DFT results

According to HSE, Cd2HgBeS4 (space group R3m) has a calculated minimum direct energy gap of 1.907 eV and a reciprocal of the direction-averaged inverse hole effective mass of 0.457 mₑ.
Experimentally, La4Ti3O12 (R-3) has a band gap of 3.9 eV (powder, diffuse reflectance). At the HSE level, La4Ti3O12 (space group R-3) shows a calculated minimum direct energy gap of 4.534 eV.
According to HSE06@PBE, ordered Cd0.25Hg0.25Zn0.5Te (space group Cm, monoclinic) has a calculated minimum direct energy gap of 1.101 eV.
At the r²SCAN+D3(BJ) level, C30H32N2O2 (space group P-1) (at 1 GPa) shows a calculated minimum direct energy gap of 0.952 eV.
At the GGA-PBEsol level, BaGaH5 (space group P21, monoclinic) shows a calculated minimum direct energy gap of 3.224 eV.
At the optB88-vdW level, a nanosheet of Hf4SnS10 (space group C2/m, monoclinic) (layer count 2) shows a calculated minimum direct energy gap of 1.317 eV.
In experiments on C28H18N2O2 (P21/c), the optical gap is 1.7 eV (film, UV-vis absorption edge). At the MN15 level, C28H18N2O2 (space group P21/c) shows a calculated minimum direct energy gap of 2.640 eV.
At the r²SCANh level, PbAgAsS4 (space group I-4, tetragonal) shows a calculated minimum direct energy gap of 2.494 eV.
According to GW (G₀W₀@r²SCAN), Sc3GaO6 (space group R3, rhombohedral) has a calculated minimum direct energy gap of 6.787 eV and a median of the optical transition energies of 10.49 eV.
According to HSE, ZnAlAsTe (space group R3m, rhombohedral) has a calculated minimum direct energy gap of 1.863 eV.
At the HSE12 level, Ag2ZnGeS2Se2 (space group Fmm2) shows a calculated minimum direct energy gap of 1.418 eV.
Experimentally, unstrained MgSe (zinc blende, F-43m) has a band gap of 4.05 eV (300 K). According to evGW0@PBEsol, wurtzite MgSe (space group P63mc) (+1% biaxial strain in the (0001) plane) has a calculated minimum direct energy gap of 4.229 eV.
According to HSE, LiInSi2O6 (space group C222, orthorhombic) has a calculated minimum direct energy gap of 5.602 eV.
Experimentally, CdMg3Te4 (alloy, F-43m) has a band gap of 2.8 eV (film). According to HSE03, CdMg3Te4 (space group Pmm2) has a calculated minimum direct energy gap of 2.530 eV and a median of the optical transition energies of 5.365 eV.
According to rVV10, Mg2AsP3 (space group C2) has a calculated minimum direct energy gap of 0.997 eV.
At the Hartree-Fock level, SrZnSi2N4 (space group I-4, tetragonal) shows a calculated minimum direct energy gap of 11.03 eV.
At the HSE level, PbTeWO6 (space group P3, trigonal) shows a calculated minimum direct energy gap of 4.224 eV and a reciprocal of the direction-averaged inverse hole effective mass of 1.315 mₑ.
At the r²SCAN level, Lu2SSe2 (space group Immm) (+1% uniaxial strain along [001]) shows a calculated minimum direct energy gap of 1.814 eV.
According to HSE, ordered In0.25Ga0.75P0.25Sb0.75 (space group P3m1, trigonal) (-3% axial strain in the [1-100] direction) (remark: doubtful) has a calculated minimum direct energy gap of 0.336 eV.
According to r²SCAN+rVV10, palladium selenite (space group P21/m, monoclinic) has a calculated minimum direct energy gap of 1.685 eV.
At the B3PW91 level, CsK2InCl6 (space group R3, rhombohedral) ((0001) biaxial strain, ε = +1%) shows a calculated minimum direct energy gap of 5.564 eV.
At the optB88-vdW level, Ca2LaTaO6 (space group R-3) (at 10 GPa) shows a calculated minimum direct energy gap of 3.923 eV.
At the HSE12s level, a nanosheet of ordered GeSe0.5Te0.5 (εxx = +3%, other strain components zero, x ∥ shortest lattice vector) shows a calculated minimum direct energy gap of 1.135 eV and a reciprocal of the direction-averaged inverse hole effective mass of 0.150 mₑ.
At the HSE level, ordered CuIn0.5Al0.5S2 (space group I-42m, tetragonal) (uniaxial ε_[001] = -4.5%, ε⊥ = 0) shows a calculated minimum direct energy gap of 1.880 eV, a strain energy of 12.88 meV/atom and a uniaxial stress (tension positive) of -4.709 GPa.
Experimentally, SrZnO2 (Pnma) has a band gap of 3.95 eV (nanostructure, optical absorption edge). At the DD-RSH-CAM level, SrZnO2 (space group Cmcm) shows a calculated minimum direct energy gap of 5.092 eV.
At the HSE level, the (10-10) surface of Pb2CdSe3 (space group P-3m1) (7.3 Å film) shows a calculated minimum direct energy gap of 1.499 eV.
According to evGW0@PBEsol, indium telluride chloride (space group C2/m, monoclinic) (remark: doubtful: the cells may differ in a second way, such as a distortion that only some of them made, so their differences needn't come from the stated change) has a calculated minimum direct energy gap of 2.558 eV.
When N2 (Pa-3) is measured, the optical gap is 8.5 eV (film, 6 K, VUV absorption). At the GW (G₀W₀@r²SCAN) level, nitrogen (space group P-1, triclinic) (under 2 GPa) shows a calculated minimum direct energy gap of 12.66 eV.
According to evGW0@r²SCAN, B3As2Sb (space group I-4m2, tetragonal) ((001) biaxial strain, ε = +2%) has a calculated minimum direct energy gap of 1.332 eV.
At the HSE level, bismuth oxyselenide (space group I4/mmm, tetragonal) (uniaxial ε_[100] = +1%, ε⊥ = 0) shows a calculated minimum direct energy gap of 1.980 eV.
At the GGA-PBEsol level, Sr2CaGa2P4 (space group P1, triclinic) (+1.5% axial strain in the [100] direction) shows a calculated minimum direct energy gap of 1.121 eV.
According to rev-vdW-DF2, LiSi2P3 (space group Imm2, orthorhombic) (+0.75% shear, axes [001] and [100]) has a calculated minimum direct energy gap of 0.308 eV.